- NiSBr (Pmmn): PBEsol+DMFT at 600 K smaller of the magnetic-ion shares of the valence and conduction band edge states in DMFT, taken as 0 when no gap exists or a wide band sets it 0.0 %, electronic heat capacity coefficient by DMFT 5.1 mJ/(mol K²)
- Zr5Si3N (P63/mcm): a learned potential, quasi-harmonic to first order, at constant pressure, on a structure that the potential relaxed and DFT didn't constant-pressure heat capacity at room temperature from a machine-learning potential 198.0 J/(mol K)
- NaBF4 (I41/a): PBEsol, harmonic, at constant volume harmonic lattice specific heat at 298 K computed with the PBEsol functional 108.6 J/(mol K) [experiment: NaBF4 (Cmcm): heat capacity 120.3 J/(mol K) (298.15 K, evaluated compilation)]
- Cu7Be4Zn3 (P4/mmm): PET-MAD, by thermodynamic integration Tm (universal MLIP) 846 K, uMLIP-predicted latent heat of melting 143 kJ/mol, volume change on melting (universal potential) 3.6 %
- BaRu2Sb2 (I4/mmm), element: Sb: PET-OMAD, harmonic (on a structure that the potential relaxed and DFT didn't) MLIP ratio of the top to the bottom of the first phonon gap (1 if gapless) 1, ZPE (MLIP) 26.1 meV/atom, vibrational entropy at 298 K from a machine-learning potential 197.5 J/(mol K), harmonic phonon heat capacity at 298 K calculated with a machine-learned potential 119.0 J/(mol K), centroid of the Sb partial VDOS from a machine-learned force field (MLFF) 147 cm⁻¹, MLIP-predicted per-axis RMS thermal displacement of Sb atoms at 298 K 0.099 Å
- orthorhombic SnMoTa (Pnma), element: Sn: a learned potential, harmonic, on a structure that the potential relaxed and DFT didn't MLIP ratio of the top to the bottom of the first phonon gap (1 if gapless) 1, ZPE (MLIP) 26.5 meV/atom, vibrational entropy at 298 K from a machine-learning potential 108.9 J/(mol K), centroid of the Sn partial VDOS from a machine-learned force field (MLFF) 156 cm⁻¹, MLIP-predicted per-axis RMS thermal displacement of Sn atoms at 298 K 0.067 Å
- tetragonal InTlPd₄Na₂ (P4/mmm): r²SCAN, quasi-harmonic to first order, at constant pressure, with the electrons' part, if any heat capacity at constant pressure at room temperature (r2SCAN) 201.6 J/(mol K)
- rock-salt CaO, under 8 GPa: PET-OMAD-S (machine-learned potential) orientation-averaged linear thermal expansion coefficient αL(300 K) 8.152 ×10⁻⁶ K⁻¹, Gruneisen gamma at room temperature 1.317, isobaric heat capacity at room temperature 41.56 J/(mol K), standard entropy at 298.15 K 37.54 J/(mol K) [experiment: CaO (Fm-3m) at ambient pressure: Grüneisen parameter 1.35 (300 K); CaO (cubic, Fm-3m) at ambient pressure: standard entropy 9.5 cal/(mol K); CaO (lime, Fm-3m) at ambient pressure: heat capacity 42.8 J/(mol K) (298 K); CaO (rock salt, Fm-3m) at ambient pressure: linear thermal expansion coefficient 13.8 10⁻⁶/K]
- gamma-PdCl₂: a learned potential, harmonic, on a structure that the potential relaxed and DFT didn't MLIP ratio of the top to the bottom of the first phonon gap (1 if gapless) 1.22, ZPE (MLIP) 38.1 meV/atom, vibrational entropy at 298 K from a machine-learning potential 94.2 J/(mol K) [experiment: PdCl2 (phase not stated): standard entropy 105 J/(mol K) (298 K)]
- ZnWN2 (P63/mmc), temperature: 300: self-consistent phonons (a learned potential corrected by r²SCAN, on DFT's structure as the potential relaxed it when warm) S_vib (300 K, SCPH, r2SCAN-corrected MLIP) 76.4 J/(mol K), dynamical stabilization temperature (SCPH, r2SCAN-corrected potential) 0.0 K
- rhombohedral Bi₂AgNaS₄ (R3̄m): PBEsol, harmonic vibrational entropy at 298 K (PBEsol) 312.8 J/(mol K), lowest cell-doubling zone-boundary phonon frequency from PBEsol (imaginary frequencies given as negative) 18 cm⁻¹, ω_max(Γ) (PBEsol, no NAC) 254 cm⁻¹, average phonon frequency (PBEsol) 137 cm⁻¹, harmonic ZPVE at the GGA-PBEsol level 25.5 meV/atom, PBEsol first phonon gap edge ratio (upper/lower, 1 if gapless) 1
- diamond-cubic Ge (Fd3̄m): DFT-PBEsol orientation-averaged linear thermal expansion coefficient αL(300 K) 6.331 ×10⁻⁶ K⁻¹, Gruneisen gamma at room temperature 0.758, isobaric heat capacity at room temperature 23.25 J/(mol K), standard entropy at 298.15 K 32.41 J/(mol K) [experiment: linear thermal expansion coefficient 6.1 10⁻⁶/K (273 to 373 K), Grüneisen parameter 0.77 (298 K, heat capacity taken from Debye model, expansion and bulk modulus), heat capacity 23.2 J/(mol K) (diamond, 300 K), standard entropy 31.1 J/(mol K) (cubic, 298 K)]
- tetragonal PdLaCaH₅ (I4mm), element: H: a learned potential, harmonic, at constant volume, on a structure that the potential relaxed and DFT didn't harmonic phonon heat capacity at 298 K calculated with a machine-learned potential 109.6 J/(mol K)
- orthorhombic IrSbS (Pca2₁), element: Sb: r²SCAN, harmonic ω_upper/ω_lower of the lowest phonon gap (r2SCAN, 1 if none) 1.08, E_ZPE (r2SCAN) 39.6 meV/atom, harmonic vibrational entropy at 298 K from r2SCAN 84.3 J/(mol K), antimony phonon band centre ωav (r2SCAN) 178 cm⁻¹, Sb-sublattice mean force constant at the r2SCAN level 252 N/m, one-dimensional root-mean-square displacement of antimony at 0 K from r2SCAN 0.03 Å
- cubic TiC: DFT-PBEsol orientation-averaged linear thermal expansion coefficient αL(300 K) 5.491 ×10⁻⁶ K⁻¹, Gruneisen gamma at room temperature 1.542, isobaric heat capacity at room temperature 34.22 J/(mol K), standard entropy at 298.15 K 24.18 J/(mol K) [experiment: linear thermal expansion coefficient 7.7 10⁻⁶/K (NaCl type, 298 to 1273 K), heat capacity 32.6 J/(mol K) (cubic, ceramic, 293 K), standard entropy 24.2 J/(mol K) (298 K)]
- cubic LiBa (Pm3̄m): PET-OMAD-S (machine-learned potential) orientation-averaged linear thermal expansion coefficient αL(300 K) 13.84 ×10⁻⁶ K⁻¹, Gruneisen gamma at room temperature 0.406, isobaric heat capacity at room temperature 48.38 J/(mol K), standard entropy at 298.15 K 93.10 J/(mol K)